Computed values

r2SCAN predicts that Yb2RhOsO6 [C2/m] has a formation enthalpy of -2.10 eV/atom.
r2SCAN gives intermetallic Sc₄NiGa₁₂ [Im3̄m] a formation enthalpy of -0.53 eV/atom.
PBEsol predicts that intermetallic ScZr₃Co₈ [R3m] has a formation enthalpy of -0.37 eV/atom.
r2SCAN gives the zinc molybdenum oxide ZnMo₂O₅ [P3m1] a formation enthalpy of -2.00 eV/atom.
r2SCAN gives the yttrium nickel germanide YNiGe₂ [Cmcm] a formation enthalpy of -0.75 eV/atom.
r2SCAN gives CuGeNbO₅ [P2₁/c] (no spin) a formation enthalpy of -2.00 eV/atom.
r2SCAN gives the ruthenium oxide Ru₂O₅ [C2/c] a formation enthalpy of -1.03 eV/atom.
PBEsol gives the platinum copper telluride PtCu₂Te₆ [P3̄1m] a formation enthalpy of -0.16 eV/atom.
r²SCAN+rVV10 predicts that RuTeS [P2₁/c] has a formation enthalpy of -0.49 eV/atom.
LDA gives Ga8P4As3Sb [P3m1] a formation enthalpy of -0.31 eV/atom.
r2SCAN predicts that Ta₄V₂Si₃C₃ [C2/c] has a formation enthalpy of -0.58 eV/atom.
r2SCAN predicts that Sc₁₂C₅S [C2/m] has a formation enthalpy of -0.70 eV/atom.
r²SCAN+rVV10 gives Ba2P2S5 [Pca21] a formation enthalpy of -1.35 eV/atom.
r²SCAN+rVV10 gives the rubidium vanadium selenide Rb₂VSe₃ [C2/m] a formation enthalpy of -1.24 eV/atom.
SG4 gives AlIn₃P₃As [Pm] a formation enthalpy of -0.21 eV/atom.
BEEF-vdW predicts that Sm2O3 [C2/m] has a formation enthalpy of -3.44 eV/atom. As measured, it has a formation enthalpy of -1823 kJ/mol (powder, 298.15 K, assessed combustion and solution calorimetry).
BLYP predicts that intermetallic TiAuIn₂ [P4/mmm] has a formation enthalpy of -0.09 eV/atom.
r2SCAN gives intermetallic HoMnAl [Imma] a formation enthalpy of -0.40 eV/atom.
r2SCAN predicts that NaAsP₂O₇ [P1] has a formation enthalpy of -2.07 eV/atom.
HSE06 predicts that CuZn3InS5 [C2221] has a formation enthalpy of -0.83 eV/atom.
vdW-DF2 gives intermetallic Zr₂Co [I4/mcm] a formation enthalpy of -0.29 eV/atom. Experiment gives it a formation enthalpy of -79.19 kJ/mol, or -0.2736 eV/atom (298 K, direct synthesis calorimetry).
SevenNet-0 (machine-learned potential) gives CoIr₃Sb₄Se₄ [R3] a formation enthalpy of -0.42 eV/atom.
r2SCAN gives Mg8In2Ga [Immm] a formation enthalpy of -0.09 eV/atom.
r2SCAN gives the calcium magnesium hydride Ca₄Mg₃H₁₄ [P6̄2m] a formation enthalpy of -0.50 eV/atom.